DFT results

Ac2TiVO6 (No. 14) by r2SCAN+U => conduction-band density-of-states effective mass 3.0 m_0, electron effective density of states (Nc) at room temperature 1.3e+20 cm⁻³, E(next same-spin CB) − E(lowest CB) 0.12 eV, hole effective mass m_h* 3.8 m_0, density-of-states mass m_d* for holes 5.5 m_0, effective density of states at the valence band edge at room temperature 3.2e+20 cm⁻³
LaMnIrGe2 (No. 119) by r²SCAN => principal EFG component V_zz at the La site -4.13 ×10²¹ V/m², asymmetry parameter of the electric field gradient at La 0.40, La quadrupolar coupling constant C_Q (absolute value) 20.6 MHz, highest La NQR frequency 4.34 MHz, principal EFG component V_zz at the Mn site 0.62 ×10²¹ V/m²
Rb3Pb2I2Br5 (No. 139) by r2SCAN+rVV10 => m_e* in the ab plane 0.22 m_0, electron effective mass along the c axis 5.5 m_0
C4H9PO4Se (Pc), at 4 GPa by rVV10 => calculated lowest direct band-gap energy E_dir 3.568 eV
monoclinic germanium phosphide (No. 12), P vacancy (VP), 4i position, fractional coordinates 0.34, 0, 0.95 by r2SCAN+rVV10 with HSE06 band edges (remark: further charges may be stable) => emission FWHM at room temperature for electron capture in charge state 0 0.24 eV
CaSnF6 (P312) by LDA => average volume per atom 14 A^3/atom
Ti2RhC (No. 166) by r²SCAN => mean Bader atomic volume of titanium 8.9 Å³, mean Bader atomic volume of rhodium 20.6 Å³, mean Bader atomic volume of carbon 12.2 Å³
NiIn2GeO6 (R3) by r2SCAN+U => valence-band separation E_v1 − E_v2 within the VBM spin channel 0.00 eV
Tl2CeCu2S4 (No. 12) by r²SCAN => average electron effective mass 23.00 m_0
3C-silver, (111) facet, terminated by Ag over Ag by r²SCAN => workfunction 4.4 eV [lab value: work function = 4.72 eV (fcc, (111) face, photoelectric measurement)]
Mg8IrZn2 (No. 44) by r²SCAN => Fermi-level DOS including spin-orbit effects 0.35 per eV per atom, E_coh (SOC) 2.23 eV/atom
15R-silicon carbide (No. 160), substitutional Ti impurity at the Si site (TiSi), at (0, 0, 0.27) on Wyckoff site 3a, growth optimized to form this defect by r2SCAN with HSE06 band edges => formation energy with the Fermi level at midgap 2.37 eV
GaAs0.875P0.125/Al0.125Ga0.875As0.875P0.125 heterojunction, pseudomorphic on GaAs(001) by HSE06+SOC => barrier height for electrons going from the first layer to the second layer 0.0655 eV, barrier height for holes going from the first layer to the second layer 0.0726 eV, calculated band gap of the first layer 1.40 eV, calculated band gap of the second layer 1.54 eV
YPtP (P-6m2) by r²SCAN => α_V/3 at 100 K 6.3 ppm/°C, α_V/3 at 200 K 8.5 ppm/°C, α_V/3 at room temperature 9.1 ppm/°C, α_V/3 at 400 K 9.4 ppm/°C, α_V/3 at 500 K 9.6 ppm/°C, α_V/3 at 700 K 9.7 ppm/°C
Ba3SrPd2Au (No. 160) by PET-OMAD-S (machine-learned potential) => Voigt–Reuss–Hill shear modulus 11.68 GPa, VRH-averaged elastic modulus E 31.10 GPa, maximum zone-centre phonon frequency ω_max of the modelled cell 110.3 cm-1, ΔE_mix vs. R-3m Sr4Pd2Au and R-3m Ba4Pd2Au 10.07 meV per atom, Poisson's ratio (Voigt–Reuss–Hill average) 0.332, speed of sound (longitudinal, polycrystalline) 2.616 km/s
Cr3Zn3O8 (R-3m), spins up-up-down by LDA => magnetization M 0.2 μB per atom
SrSbO2Cl (Cmcm) by r²SCAN => average Bader charge of Sr 1.65 e, average Bader charge of Sb 1.88 e, average Bader charge of O -1.35 e, average Bader charge of Cl -0.84 e
Cu8TeS5 (No. 216) by r²SCAN => λ at the reflectance dip 640 nm, dip reflectance 7 %
Rb3Tl2NpSe6 (C2/m) by r2SCAN+rVV10 => density of states at the Fermi level 0.42 per eV per atom
Ca2Sc2Bi2S (No. 139) by r2SCAN+rVV10 => volumetric mass density 5.40 g/cm^3
SiS2 (P42/nmc), on the lattice of GeS2 by r2SCAN+D3(BJ) => calculated E_gap 1.9 eV
Li2Ba2SbBi (No. 187) by PET-MAD-S 1.6 (machine-learned potential) (remark: without LO-TO splitting) => top zone-centre optical mode 317 cm-1
Fe7Co (No. 69), (110) facet, 7.9 Å thick film by PBEsol (remark: doubtful) => workfunction 5.3 eV
orthorhombic BaCu2Se2(100) covered by trigonal MgAl2C2(10-11) by r2SCAN+rVV10 with HSE06 band edges => barrier height for holes going from the film to the substrate 0.08 eV, barrier height for electrons going from the substrate to the film 0.92 eV